Computed values

Sr4LaY3Te8 in R-3m, no. 166
functional: r2SCAN+rVV10
E_form: -1.80 eV/atom

Ba2TiSi2O8 in P4bm, no. 100
functional: r2SCAN
ε∞: 3.16
ionic contribution to the dielectric constant: 10.4
RI: 1.78
n_max − n_min: 0.030
reflectance R (hν < Eg): 0.078
clamped-ion polarisability: 19.1 Å³ per formula unit
measured: refractive index 1.775 (fresnoite), size of the birefringence 0.01 (fresnoite, single crystal, at 589 nm, synthetic)

Ba3ZnO4 in R-3c, no. 167
functional: r2SCAN
distance to the convex hull: 27 meV atom⁻¹
E_coh: 4.87 eV/atom
theoretical density: 6.03 g/cc

Fddd TiSi2(001) on R-3m GaGeTe(0001)
functional: r2SCAN+rVV10
remark: this method failed a lab check: work of separation
work of separation: 0.518 J/m²

NaInSe2 in R-3m, no. 166
functional: PBEsol
atomic volume: 23.8 A^3/atom
measured: volume 23.79 Å³/atom (diffraction)

RbBaHgSb in F-43m, no. 216
functional: r2SCAN
remark: without LO-TO splitting
highest Γ-point phonon frequency: 95 1/cm

(1-11) Lu7Y8CuO16(O2)8 surface in P1, no. 1
functional: r2SCAN
remark: may be polar
surface energy σ: 1.19 J/m²

SrLaAg2Ge2 in P-3m1, no. 164, neutral point defect La_i, supercell size: 24 atoms, reference: pure elements
functional: PET-OMat-S (machine-learned potential)
energy of formation: 1.22 eV